Simulation summary

Within r2SCAN, Au3Ga4La2Zn in #115 is found to have a mean Bader basin volume V_Bader of La of 22.5 Å³, a mean Bader basin volume V_Bader of Au of 25.7 Å³, a mean Bader basin volume V_Bader of Zn of 17.1 Å³ and a mean Bader basin volume V_Bader of Ga of 16.6 Å³.
Within SCAN+rVV10, substitutional Bi on the Se site (site 1 of 4) in 6R-tantalum(IV) selenide (1 in every 16 substituted) is found to have a substitution energy E_sub of 1.77 eV.
SiSn7 in #160 ((11-20) in-plane biaxial strain of +1.5%) was studied in PBEsol, where its lowest ω_opt(Γ) (< 0 if imaginary) equals 29.27 cm^-1.
Within PBEsol, Cd4SeTe3 in #215 is found to have a bulk modulus of 44 GPa.
Within r2SCAN, Co3FeN in #221 is found to have a magnetic moment on the iron atom of 3.29 μB, a magnetic moment on the cobalt atom of 1.56 μB and a magnetic moment on the nitrogen atom of 0.16 μB. Experiment gives Co3FeN (Pm-3m) an ordered moment of 1.47 μB (film, for Co, 300 K, XMCD).
Within r2SCAN shifted to the HSE06 gap, AcCsO3Pd in #12 is found to have a calculated absorption threshold measured from the band-gap energy of 1.17 eV, a direct absorption onset at α = 10 μm⁻¹ of 3.35 eV, an α_dir(589 nm) of 0.00 per μm and an ideal solar cell efficiency η (thickness L = 0.5 μm, direct absorption) of 2.9 %.
LaAuZnP2 in P3m1 was studied in HSE06, where its calculated E_g (direct) equals 0.45 eV, its calculated band-gap energy (incl. SOC) equals 0.23 eV and its calculated E_g^dir (with SOC) equals 0.42 eV.
Within r2SCAN, tetragonal barium dioxide in #139 (under uniaxial strain of -3% in the [100] direction) is found to have a lowest ω_opt(Γ) (< 0 if imaginary) of 175.4 cm^-1, an orientation-averaged phonon thermal conductivity at 300 K of 5.716 W m⁻¹ K⁻¹, a κ_L (⊥ c, 300 K) of 6.014 W m⁻¹ K⁻¹, a lattice thermal conductivity in the c direction at 300 K of 5.119 W m⁻¹ K⁻¹ and an orientation-averaged phonon thermal conductivity at 300 K for isotopically pure material of 5.738 W m⁻¹ K⁻¹.
Within HSE06, substitutional Se adjacent to interstitial F in diamond cubic elemental silicon in #227 is found to have a pair binding energy for (Se_Si-F_i) (q = +1) formed from Se_Si (q = 0) + F_i (q = +1) (energy released on pairing) of 1.57 eV and a pair binding energy for (Se_Si-F_i) (q = 0) formed from Se_Si (q = +1) + F_i (q = -1) (energy released on pairing) of 1.19 eV.
Within HSE06, Li3DySb2 in P-3m1 is found to have an undoped a-axis Seebeck coefficient at 300 K of -239 uV/K, an undoped a-axis Seebeck coefficient at 600 K of -183 uV/K, an undoped a-axis Seebeck coefficient at 900 K of -157 uV/K, an intrinsic S_cc(300 K) of 203 uV/K, an intrinsic S_cc(600 K) of 150 uV/K and an intrinsic S_cc(900 K) of 134 uV/K.
Within r2SCAN, Sr2LaSi6 in P6/mmm is found to have an E_f of -0.46 eV atom⁻¹.
Fm-3m Pd(110) on I4/mmm Bi2O2Se(103) was studied in r2SCAN+rVV10, where its closest atomic contact across the interface equals 2.10 Å and its interfacial dipole equals 0.246 eV.